First-principles data

We ran r2SCAN meta-GGA on Al4CuIr3Y2 (space group P-4m2) (remark: metallic, and in good metals electrons carry most of the heat) and found that its B/G ratio is 4.72, its longitudinal elastic wave velocity (vl) is 4.48 km s⁻¹, its shear-wave speed cs is 1.82 km s⁻¹, its average sound velocity is 2.06 km s⁻¹, its θD is 236 K and its minimum lattice thermal conductivity is 0.67 W/m·K.
We ran r2SCAN meta-GGA on hexagonal Y2O2S (space group P-3m1) and found that its rms vibrational amplitude of yttrium along a single axis at T = 298 K is 0.064 Å, its rms vibrational amplitude of oxygen along a single axis at T = 298 K is 0.074 Å and its rms vibrational amplitude of sulfur along a single axis at T = 298 K is 0.074 Å.
We ran r2SCAN meta-GGA on Ga2IrRhY (space group I-4m2) and found that its 4d-projected local density of states at the Fermi level per eV per yttrium atom is 0.54, its 4d-projected local density of states at the Fermi level per eV per rhodium atom is 0.28, its 5d-projected local density of states at the Fermi level per eV per iridium atom is 0.32, its 4s-projected local density of states at the Fermi level per eV per gallium atom is 0.039 and its 4p-projected local density of states at the Fermi level per eV per gallium atom is 0.32.
We ran r2SCAN meta-GGA on AlScYLaO6 (space group Pc) and found that its shear modulus G is 98 GPa and its E is 250 GPa.
We ran r2SCAN+rVV10 on Bi8Pt3Sr4 (space group P-4m2) and found that its R(450 nm) is 37 %, its R(550 nm) is 53 %, its R(633 nm) is 67 % and its R(650 nm) is 68 %.
When Al7O2F17 (space group C2/c) is calculated with r2SCAN meta-GGA, the ΔHf is -3.72 eV atom⁻¹.
When PbGe2SeTe2 (space group P3m1) is calculated with rVV10 (remark: without LO-TO splitting), the highest-frequency Γ mode without LO–TO splitting is 165 cm-1.
We ran PBEsol+DMFT at 1200 K with a fixed double counting, paramagnetic on IrCoMnSi (space group F-43m) (double counting: fixed, kelvin: 1200) and found that its paramagnetic DMFT band gap is 0.0 eV, its largest screened local moment along one axis from paramagnetic DMFT is 3.40 Bohr magnetons and its largest unscreened (instantaneous) local moment along one axis within DMFT is 3.57 Bohr magnetons.
We ran PET-MAD-S 1.6 (machine-learned potential) on NaBaSF (space group P4/nmm) and found that its min. optical phonon freq. at Γ (imag. as negative) is 68.86 cm-1.
We ran r2SCAN meta-GGA on AuCuCoLa2 (space group Cmcm) and found that its ⟨μ_spin(Co)⟩ including induced moments is 1.03 Bohr magnetons.
When the 193Ir Mössbauer spectrum of Sn3InIr4Ca2 (space group P-4m2) is calculated with r2SCAN meta-GGA, the mean isomer shift δ with respect to metallic iridium is -0.20 mm/s.
We ran r2SCAN meta-GGA on Al14GaZn (space group Amm2) and found that its mean net atomic charge of Zn from Bader analysis is -0.50 e, its mean net atomic charge of Ga from Bader analysis is -0.82 e and its mean net atomic charge of Al from Bader analysis is 0.09 e.
We ran r2SCAN meta-GGA on Mo2Er2C3 (space group C2/m) and found that its bare Drude plasma energy is 2.67 eV, its minimum unscreened ħω_p over polarizations is 2.06 eV, its energy of the lowest plasmon mode is 17.66 eV, its percentage of solar radiation absorbed by an opaque slab is 51 %, its visible light transmittance of a 10 nm film is 32 % and its hyperbolic window width is 0.00 eV.
When a (11-20) slab of InAgSe2 (space group R3m) (8.6-Å-thick slab) is calculated with MACE-MPA-0 (machine-learned potential), the surface energy σ is 0.18 J/m2.
When PtRuTiHfSb2 (space group Cc) is calculated with r2SCAN meta-GGA, the cell parameter a is 8.824 Å, the length of lattice vector b is 8.822 Å, the unit-cell parameter c is 7.618 Å, the density is 10.51 g/cm3, the average distance from each atom to its closest neighbor is 2.664 Å and the angle between the a and c axes of the conventional cell is 125.3 deg.
We ran r2SCAN meta-GGA on Cu11NiY (space group C2/m) and found that its single-crystal elastic constant C44 is 86.0 GPa, its single-crystal elastic constant C55 is 49.2 GPa, its single-crystal elastic constant C66 is 43.0 GPa, its single-crystal elastic constant C15 is -4.1 GPa, its single-crystal elastic constant C25 is -1.3 GPa and its single-crystal elastic constant C35 is 1.2 GPa.
When NiTa2Te2O10 (space group P-1) is calculated with r2SCAN+U, the magnitude of the Ni spin magnetic moment with spin-orbit coupling is 1.72 Bohr magnetons.
When CdBeSe2 (space group P-4m2) ((001) in-plane biaxial strain of +1%, no out-of-plane cell relaxation) is calculated with mTASK, the calculated band gap is 3.23 eV.
When BaZnTiF7 (space group P21/c) is calculated with HSE06 hybrid DFT, the highest Ti on-site moment magnitude within atom-centered spheres is 0.69 Bohr magnetons.
We ran r2SCAN meta-GGA on ZrSnPt3Se10 (space group P3m1) (remark: doubtful: it includes the strain energy of another functional's geometry) and found that its ΔHf is -0.67 eV atom⁻¹.
We ran r2SCAN+U shifted to the HSE06 gap on Mn3SrTl4F12 (space group Im-3m) and found that its direct-transition absorption onset at α = 10 × 10⁴ cm⁻¹ is 5.95 eV, its absorption coefficient at 589 nm from direct transitions is 0.00 per μm and its ideal PCE at 0.5 μm absorber thickness (direct transitions only) is 0.0 %.
When CuBiTeSe (space group Pnma) (temperature: 300) is calculated with Boltzmann equation in PET-MAD, on a structure that the potential relaxed and DFT didn't, the mean lattice thermal conductivity κL at room temperature (BTE, machine learning potential) is 1.42 W/m·K, the lattice thermal conductivity (LTC) along the highest-LTC direction, MLFF-based BTE, 300 K is 1.96 W/m·K, the lowest directional lattice thermal conductivity at room temperature from the Boltzmann transport equation with a machine-learning interatomic potential is 0.80 W/m·K, the max-to-min anisotropy ratio of the phonon thermal conductivity at room temperature from BTE calculations with a machine-learned force field is 2.44, the mean phonon thermal conductivity κph at room temperature for isotopically pure material (Boltzmann transport, machine-learned force field) is 1.42 W/m·K and the average phonon linewidth as a percentage of frequency at room temperature from a BTE calculation with a machine learning potential (MLP) is 4.21 %.
We ran r2SCAN+U on CsTiS2O8 (space group P-1) and found that its hole effective mass mh* at 6° from the b* axis is 6.1 mₑ and its valence-band hole effective mass at an angle of 6° to a is 21 mₑ.
When CuTi2P3O12 (space group R-3c) is calculated with r2SCAN meta-GGA, the band gap pressure coefficient is -10.5 meV/GPa, the calculated hydrostatic deformation potential of the gap (dE_g/dlnV) is 1.33 eV, the calculated aV (lowest direct gap) is 1.48 eV and the inverse volume compressibility is 128 GPa.
We ran r2SCAN+SOC on La3SbSe6 (space group Cmc21) and found that its spin-splitting energy ΔE (VB) is 14 meV and its conduction-band spin splitting is 0.00 meV.
We ran r2SCAN+rVV10 on SiTe2(01-11) (P-3m1) grown on AlSb(110) (F-43m) and found that its smallest cross-interface atomic separation is 2.68 Å and its interfacial dipole energy is 0.214 eV.
When Bi7O5F11 (space group C2) is calculated with revPBE+D3, the calculated direct band gap is 4.02 eV. Experiment gives Bi7O5F11 (C2) a band gap of 4.05 eV (UV-vis diffuse reflectance).
When TiO2(101) (I4_1/amd) grown on AlInAs2(100) (P-4m2) [zincblende (110)] is calculated with r2SCAN+rVV10, the interface separation energy is 0.52 J/m2, the smallest cross-interface atomic separation is 1.78 Å and the interfacial dipole energy is 0.43 eV.
When Au2CdF8 (space group P4/mcc) (for T = 300 K) is calculated with r2SCAN meta-GGA, the median free path of the heat carriers is 16 nm, the median speed of heat-carrying phonons is 1.5 km s⁻¹ and the κ-weighted median phonon relaxation time is 11 ps.
When In6SnBi (space group P4/mmm) is calculated with r2SCAN meta-GGA, the CIELAB lightness is 94, the color coordinate a* is 0.00, the CIE b* is 0.00 and the chroma (C*ab) is 0.00.
When Na6TlCl8 (space group Fm-3m) is calculated with r2SCAN+rVV10, the formation energy relative to the convex hull is 45 meV per atom, the cohesive energy per atom is 3.19 eV atom⁻¹, the density is 2.96 g/cm3 and the formation energy with SOC is -1.875 eV atom⁻¹.
We ran r2SCAN meta-GGA on a (11-2) slab of Pd13Ge2 (space group P-1) (terminated by Pd13Ge2 over Pd13Ge2) and found that its E_vac − EF is 5.03 eV.